Calculations on NaCdSb3O6 [P3] with DFT-r2SCAN yield a formation enthalpy of -1.27 eV per atom. With vdW-DF3-opt2, we obtain for ThTe2I2 [C2/m] an exfoliation energy of 16.0 meV/Å². With DFT-PBE, we obtain for cubic perovskite caesium cadmium fluoride (+3.6% shear, axes [001] and [110]) a static k value of 10.1. Calculations on B2NP [I-42d] (biaxially strained by +0.5% in the (110) plane) with HSE06@PBE yield a calculated bandgap energy of 3.33 eV. With revPBE, we obtain for PtAg [R-3m] (lattice parameters set to PtCu values) an average DOS within approximately ±0.2 eV of the Fermi level of 0.368 states/eV per atom and a ⟨vF⟩ of 8.573 10⁵ m/s. Calculations on copper thiochromite [Pnnm] with DFT-PBE yield a volumetric mass density of 3.90 g/cm³, a decomposition energy (negative if stable) of 161 meV/atom, a cohesive energy per atom of 3.91 eV per atom and a DOS at EF of 0.27 per eV per atom. Calculations on Sr2SeIBr [P21/m] with DFT-PBE yield a formation enthalpy of -1.98 eV per atom. With PBEsol+DMFT at 600 K, we obtain for KCrP2S7 [C2] a magnetic-ion contribution to the states at the poorer edge of that gap of 51 %. With DFT-PBE, we obtain for 2H-carborundum [P63mc] a lowest zone-centre optic mode frequency (negative when imaginary) of 257.1 cm^-1, an orientationally averaged electronic relative permittivity εr,∞ of 7.075, an orientationally averaged refractive index in the long-wavelength limit of 2.660 and a double refraction (ne − no) of 0.069. Experimentally, SiC (P63mc) has an electronic permittivity of 6.84 (along c, long-wavelength limit of Cauchy fit to measured indices) and a refractive index of 2.6686 (2H, at 500 nm). Experimentally, SiC (phase not stated) has a size of the birefringence of 0.043 (visible). With DFT-PBEsol, we obtain for ordered In0.5Sc0.5N [R3m] a formation enthalpy of -0.88 eV per atom. With DFT-r2SCAN, we obtain for Mg4HfSnO8 [C2/m] (remark: doubtful) a directionally averaged hole effective mass (harmonic mean) of 2.162 m₀. With DFT-HSE06, we obtain for MnPd2F6 [P42/mnm] a calculated smallest direct band-gap energy Eg,dir of 2.68 eV and a volumetric mass density of 5.08 g/cm³. With PBEsol+DMFT at 600 K with U = 5.8 eV, paramagnetic, we obtain for LuCr(BO3)2 [R-3] (u: 5.8, double counting: following, kelvin: 600) a largest PM-state long-lived site magnetic moment along one axis calculated with DMFT of 3.0 μB and a maximum root-mean-square z component of the instantaneous local moment in DMFT of 3.10 μB. With DFT-r2SCAN, we obtain for Na2CaCu2As2 [Pm] a formation enthalpy of -0.56 eV per atom. With DFT-r2SCAN, we obtain for MnSbO4 [I41md] a largest local moment of 3.41 μB, a net magnetization of 0.71 T, an abs(P(EF)) of 100 % and an energy by which FM order is favored over the best competing order of 56 meV per magnetic atom. With r²SCAN+rVV10, we obtain for MnFe6Co [Amm2] a calculated bandgap energy of 0.00 eV.